According to PBEsol, Li2CaMgBr4Cl2 (#1) has a static εr of 8.8.
At the r2SCAN+U level, ZnMnO2 (#121) shows a ΔHf of -1.82 eV atom⁻¹.
At the PBEsol level, Ag2ZnGa2 (#164) shows a min. optical phonon freq. at Γ (imag. as negative) of 51.23 1/cm.
According to HSE06, Zr-site Fe (Fe_Zr) in amorphous Zr33.33O66.67 (remark: this method missed its lab check; a learned potential made the glass; only 3 of 6 sites gave a value) has a standard deviation of the site distribution of vertical levels for the -3 to -2 transition, referenced to the valence band top of 0.39 eV.
According to r2SCAN+rVV10, HfHCl3 (#46) has an electron effective mass along [001] of 1.0 mₑ, a me*[100] of 3.2 mₑ and an electron effective mass along the b axis of 3.9 mₑ.
At the HSE06 + SOC level, NiP2Se6 (C2) shows a 300 K conductivity-to-relaxation-time ratio (undoped) of 5e-05 ×10¹⁸ per Ω m s, a 600 K conductivity-to-relaxation-time ratio (undoped) of 0.033 ×10¹⁸ per Ω m s and a 900 K conductivity-to-relaxation-time ratio (undoped) of 0.36 ×10¹⁸ per Ω m s.
According to BEEF-vdW, LaRh2GeP (#107) has a near-Fermi-level density of states (DOS, window half-width ≈ 0.2 eV) of 0.675 states/eV per atom.
According to r2SCAN, Ga(SO4)F (#2) (temperature: 300 K) has a κL along a in a single 100 nm grain of 4.2 W/m·K, an intragrain lattice thermal conductivity along b for a grain size of 100 nm of 3.2 W/m·K and a phonon thermal conductivity in the c direction inside one 100 nm grain of 3.6 W/m·K.
According to r2SCAN, the Mg_Ru + Ru_Mg antisite pair in Mg2Ru5B4 (#55) (charge: 0) has an antisite pair formation energy (nearby sites) of 2.53 eV.
At the r2SCAN level, Al7P2As5 (#44) shows a theoretical max. energy gap near EF of 1.681 eV and a theoretical E_gap (HOMO-LUMO) of 1.681 eV.
At the r2SCAN level, KBaGaF6 (#149) shows a Bader volume averaged over K sites of 18.6 Å³, a Bader volume averaged over Ba sites of 27.3 Å³, a Bader volume averaged over Ga sites of 6.5 Å³ and a Bader volume averaged over F sites of 16.7 Å³.
According to PET-MAD-S 1.6 (machine-learned potential), ZrTi3Ag4In4 (P-43m) has an average volume per atom of 21.5 Å³ per atom.
According to PBEsol, ordered CdBr2.5Cl0.5 (#5) has a ΔHf of -0.79 eV atom⁻¹.
At the vdW-DF3-opt2 level, cotunnite-type PbBr2 (Pnma) shows an a-axis lattice constant of 7.985 angstrom, a unit-cell parameter b of 4.729 angstrom and a unit-cell parameter c of 9.605 angstrom. Measurements on it find a = 8.059, b = 4.732, c = 9.54 Å (diffraction, on the paper's own axes).
At the HSE06 level, ordered Ga0.25Al0.75As0.75Sb0.25 (#156) shows a theoretical bandgap of 0.89 eV.
According to r2SCAN, Ba3CaIr2O9 (#164) has a pressure derivative of the highest mode frequency of 6.4 cm-1/GPa, a −∂ln ν/∂ln V for the topmost phonon mode of 1.17, a γ_min for phonon modes with ω ≥ 50 cm-1 of 0.6 and a bulk modulus of 141 GPa.